Calculations on MnNi4Pt7 (P-1, No. 2) with DFT-r2SCAN yield an E_hull of 67 meV atom⁻¹, a crystal binding energy relative to isolated atoms of 5.33 eV atom⁻¹, a DOS at the Fermi level of 0.89 per eV per atom, an unrenormalised electronic heat capacity coefficient of 25.3 mJ/(mol K²), a density of 16.54 g/cm3 and an E_form (SOC) of -0.184 eV atom⁻¹.
With r2SCAN+rVV10, we obtain for CaLa3Se4 (Cmmm, No. 65) an E_hull of 34 meV atom⁻¹, a crystal binding energy relative to isolated atoms of 5.47 eV atom⁻¹, a DOS at the Fermi level of 0.49 per eV per atom, an unrenormalised electronic heat capacity coefficient of 9.28 mJ/(mol K²) and a density of 5.82 g/cm3.
With DFT-PBEsol, we obtain for monoclinic hafnium oxide (HfO2) (at 4 GPa) a lowest optical phonon frequency at Γ (imaginary shown as negative) of 135.2 cm^-1, a direction-averaged CLTE at 300 K of 5.123 ×10⁻⁶ K⁻¹, a Grüneisen parameter at 300 K of 0.954, a Cp at 300 K of 55.98 J/(mol K) and an entropy at 298.15 K of 53.67 J/(mol K). When HfO2 (P21/c) at ambient pressure is measured, the heat capacity is 60.3 J/(mol K) (298.15 K, evaluated compilation). When HfO2 (monoclinic, P21/c) at ambient pressure is measured, the linear thermal expansion coefficient is 5.6 10⁻⁶/K and the standard entropy is 59.4 J/(mol K) (298 K).
Calculations on Sr4Au2N (I4/mmm) with DFT-r2SCAN yield an E_hull of 72 meV atom⁻¹, a crystal binding energy relative to isolated atoms of 3.38 eV atom⁻¹, a DOS at the Fermi level of 0.42 per eV per atom, an unrenormalised electronic heat capacity coefficient of 7.00 mJ/(mol K²), a density of 6.11 g/cm3 and an E_form (SOC) of -0.686 eV atom⁻¹.
With DFT-r2SCAN, we obtain for Hf2ZrIr2CuAl3 (Amm2, No. 38) an E_hull of 25 meV atom⁻¹, a crystal binding energy relative to isolated atoms of 6.08 eV atom⁻¹, a DOS at the Fermi level of 0.26 per eV per atom, an unrenormalised electronic heat capacity coefficient of 5.49 mJ/(mol K²), a density of 10.71 g/cm3 and an E_form (SOC) of -0.823 eV atom⁻¹.
Calculations on PdZrO3 (P-1) with PET-MAD, harmonic, on a structure that the potential relaxed and DFT didn't yield an upper-to-lower edge frequency ratio of the lowest phonon band gap (machine-learning potential, 1 if no gap) of 1, a MLIP zero-point energy E_ZPE of 67.0 meV atom⁻¹ and a vibrational entropy at 298 K by a learned potential of 95.0 J/(mol K).
With DFT-r2SCAN, we obtain for Ag2ZnIn (P4mm, No. 99) an E_hull of 59 meV atom⁻¹, a crystal binding energy relative to isolated atoms of 2.40 eV atom⁻¹, a DOS at the Fermi level of 0.26 per eV per atom, an unrenormalised electronic heat capacity coefficient of 2.40 mJ/(mol K²) and a density of 9.06 g/cm3.
With PBEsol+DMFT, we obtain for NbZr3N4 (Pmmm, No. 47) a Sommerfeld coefficient of 6.632 mJ/(mol K²).
With PBEsol+DMFT, we obtain for the half-Heusler TmNiSb(110) surface (4.4 Å film) a Sommerfeld coefficient of 2.184 mJ/(mol K²).
With DFT-r2SCAN, we obtain for Fe2CoRh8 (C2/m, No. 12) an E_hull of 57 meV atom⁻¹, a crystal binding energy relative to isolated atoms of 5.27 eV atom⁻¹, a DOS at the Fermi level of 0.99 per eV per atom, an unrenormalised electronic heat capacity coefficient of 25.6 mJ/(mol K²) and a density of 11.24 g/cm3.
With DFT-r2SCAN, we obtain for lithium cadmium borate (LiCdBO3) (P-1, No. 2) a phonon entropy Sph(50 K) of 9.0 J/(mol K), a phonon entropy Sph(100 K) of 28.2 J/(mol K), a phonon entropy Sph(200 K) of 69.0 J/(mol K), a phonon entropy Sph(298 K) of 104.4 J/(mol K), a phonon entropy Sph(600 K) of 184.8 J/(mol K) and a phonon entropy Sph(1000 K) of 254.4 J/(mol K).
With DFT-r2SCAN, we obtain for the Ag3Sn intermetallic a volume change on formation from the elements of -5.20 %, a formation energy (E_form) of -5.16 kJ/mol, a decomposition energy (compound minus competing phases) of -5.16 kJ/mol, a Young's modulus E of 72.100 GPa, a bulk elastic modulus of 88.7 GPa and a shear modulus of 26.4 GPa.
Calculations on CaMg2Ga2 (I4/mmm, No. 139) with DFT-r2SCAN yield an E_hull of 0.0 meV atom⁻¹, a crystal binding energy relative to isolated atoms of 2.60 eV atom⁻¹, a DOS at the Fermi level of 0.47 per eV per atom, an unrenormalised electronic heat capacity coefficient of 5.60 mJ/(mol K²) and a density of 3.36 g/cm3.
Calculations on CaCrF5 (C2/c, No. 15) with r2SCAN+U yield a heat capacity at constant volume (50 K) of 26.6 J/(mol K), a heat capacity at constant volume (100 K) of 69.3 J/(mol K), a heat capacity at constant volume (200 K) of 121.1 J/(mol K), a heat capacity at constant volume (298 K) of 144.2 J/(mol K), a heat capacity at constant volume (600 K) of 165.9 J/(mol K) and a heat capacity at constant volume (1000 K) of 171.5 J/(mol K).
Calculations on sodium telluride (Na2Te) (Fm-3m, No. 225) with r2SCAN+rVV10 yield a heat capacity at constant volume (50 K) of 31.2 J/(mol K), a heat capacity at constant volume (100 K) of 56.7 J/(mol K), a heat capacity at constant volume (200 K) of 69.6 J/(mol K), a heat capacity at constant volume (298 K) of 72.3 J/(mol K), a heat capacity at constant volume (600 K) of 74.1 J/(mol K) and a heat capacity at constant volume (1000 K) of 74.7 J/(mol K). Experimentally, it has a heat capacity of 77.3 J/(mol K) (C1 type, 298.15 K).
With DFT-r2SCAN, we obtain for NaCuPu2O8 (P-1, No. 2) an E_hull of 110 meV atom⁻¹, a crystal binding energy relative to isolated atoms of 4.95 eV atom⁻¹, a DOS at the Fermi level of 0.04 per eV per atom, an unrenormalised electronic heat capacity coefficient of 1.3 mJ/(mol K²), a density of 7.64 g/cm3 and an E_form (SOC) of -2.186 eV atom⁻¹.
Calculations on IrZn (C2/m) with DFT-r2SCAN yield an E_hull of 0.0 meV atom⁻¹, a crystal binding energy relative to isolated atoms of 4.54 eV atom⁻¹, a DOS at the Fermi level of 0.26 per eV per atom, an unrenormalised electronic heat capacity coefficient of 1.20 mJ/(mol K²), a density of 15.41 g/cm3 and an E_form (SOC) of -0.231 eV atom⁻¹.
Calculations on VMn6Ga3 (P2_1/m, No. 11) with DFT-r2SCAN yield an E_hull of 47 meV atom⁻¹, a crystal binding energy relative to isolated atoms of 3.45 eV atom⁻¹, a DOS at the Fermi level of 0.52 per eV per atom, an unrenormalised electronic heat capacity coefficient of 12.3 mJ/(mol K²) and a density of 6.81 g/cm3.
Calculations on Sc5Ta (Amm2, No. 38) with DFT-r2SCAN yield an E_hull of 108 meV atom⁻¹, a crystal binding energy relative to isolated atoms of 4.58 eV atom⁻¹, a DOS at the Fermi level of 0.99 per eV per atom, an unrenormalised electronic heat capacity coefficient of 13.98 mJ/(mol K²), a density of 4.87 g/cm3 and an E_form (SOC) of 0.104 eV atom⁻¹.
With PET-MAD, harmonic, at constant volume, on a structure that the potential relaxed and DFT didn't, we obtain for HfRu2Se6 (Pm, No. 6) a constant-volume heat capacity CV at 298 K (MLIP, harmonic approximation) of 210.6 J/(mol K).
Calculations on InAl2PAs2 (P3m1, No. 156) with DFT-r2SCAN yield an entropy at 298.15 K of 170.64 J/(mol K).
With DFT-r2SCAN, we obtain for VCo5Pt6 (Immm, No. 71) an E_hull of 16 meV atom⁻¹, a crystal binding energy relative to isolated atoms of 5.45 eV atom⁻¹, a DOS at the Fermi level of 0.47 per eV per atom, an unrenormalised electronic heat capacity coefficient of 13.3 mJ/(mol K²), a density of 15.51 g/cm3 and an E_form (SOC) of -0.244 eV atom⁻¹.
Calculations on Sr3LaAu4 (Im-3m, No. 229) with DFT-r2SCAN yield an E_hull of 61 meV atom⁻¹, a crystal binding energy relative to isolated atoms of 3.66 eV atom⁻¹, a DOS at the Fermi level of 0.71 per eV per atom, an unrenormalised electronic heat capacity coefficient of 13.44 mJ/(mol K²), a density of 9.09 g/cm3 and an E_form (SOC) of -0.784 eV atom⁻¹.
Calculations on LaRu2SiAs (I4mm, No. 107) with DFT-r2SCAN yield an E_hull of 58 meV atom⁻¹, a crystal binding energy relative to isolated atoms of 5.75 eV atom⁻¹, a DOS at the Fermi level of 0.45 per eV per atom, an unrenormalised electronic heat capacity coefficient of 5.35 mJ/(mol K²) and a density of 8.10 g/cm3.
Calculations on Sr2Ir4GaGe3 (P-4m2, No. 115) with DFT-r2SCAN yield an E_hull of 32 meV atom⁻¹, a crystal binding energy relative to isolated atoms of 5.33 eV atom⁻¹, a DOS at the Fermi level of 0.39 per eV per atom, an unrenormalised electronic heat capacity coefficient of 9.2 mJ/(mol K²), a density of 10.9 g/cm3 and an E_form (SOC) of -0.657 eV atom⁻¹.
Calculations on Ni2Pt3 (I4/mmm, No. 139) with PBEsol+DMFT at 600 K with a fixed double counting yield a proportion of states on the magnetic ions at the poorer edge of the DMFT band gap, defined as 0 if the gap is absent or set by a broad band of 0.00 % and an electronic heat capacity coefficient by DMFT of 33.5 mJ/(mol K²).
With DFT-r2SCAN, we obtain for Y4SnGeN2 (P-6m2, No. 187) an E_hull of 144 meV atom⁻¹, a crystal binding energy relative to isolated atoms of 5.44 eV atom⁻¹, a DOS at the Fermi level of 0.27 per eV per atom, an unrenormalised electronic heat capacity coefficient of 4.96 mJ/(mol K²), a density of 5.96 g/cm3 and an E_form (SOC) of -1.294 eV atom⁻¹.
With DFT-r2SCAN, we obtain for BaIn4Sn2 (Cmmm) an E_hull of 100 meV atom⁻¹, a crystal binding energy relative to isolated atoms of 2.86 eV atom⁻¹, a DOS at the Fermi level of 0.45 per eV per atom, an unrenormalised electronic heat capacity coefficient of 7.49 mJ/(mol K²), a density of 6.46 g/cm3 and an E_form (SOC) of -0.268 eV atom⁻¹.
With DFT-r2SCAN, we obtain for Zr5Bi3S (P6_3/mcm, No. 193) an E_hull of 8 meV atom⁻¹, a crystal binding energy relative to isolated atoms of 5.02 eV atom⁻¹, a DOS at the Fermi level of 0.46 per eV per atom, an unrenormalised electronic heat capacity coefficient of 9.81 mJ/(mol K²), a density of 9.30 g/cm3 and an E_form (SOC) of -0.734 eV atom⁻¹.
Calculations on Co4AgRu5 (P4/mmm, No. 123) with PBEsol+DMFT yield a Sommerfeld coefficient of 58.92 mJ/(mol K²).
With DFT-r2SCAN, we obtain for CaIr2Al10 (Cmcm, No. 63) an E_hull of 0.0 meV atom⁻¹, a crystal binding energy relative to isolated atoms of 4.60 eV atom⁻¹, a DOS at the Fermi level of 0.15 per eV per atom, an unrenormalised electronic heat capacity coefficient of 4.7 mJ/(mol K²), a density of 5.47 g/cm3 and an E_form (SOC) of -0.573 eV atom⁻¹.
With r2SCAN+rVV10, we obtain for RaAs3 (C2/m, No. 12) an E_hull of 8 meV atom⁻¹, a crystal binding energy relative to isolated atoms of 3.43 eV atom⁻¹, a DOS at the Fermi level of 0.04 per eV per atom, an unrenormalised electronic heat capacity coefficient of 0.36 mJ/(mol K²), a density of 6.44 g/cm3 and an E_form (SOC) of -0.719 eV atom⁻¹.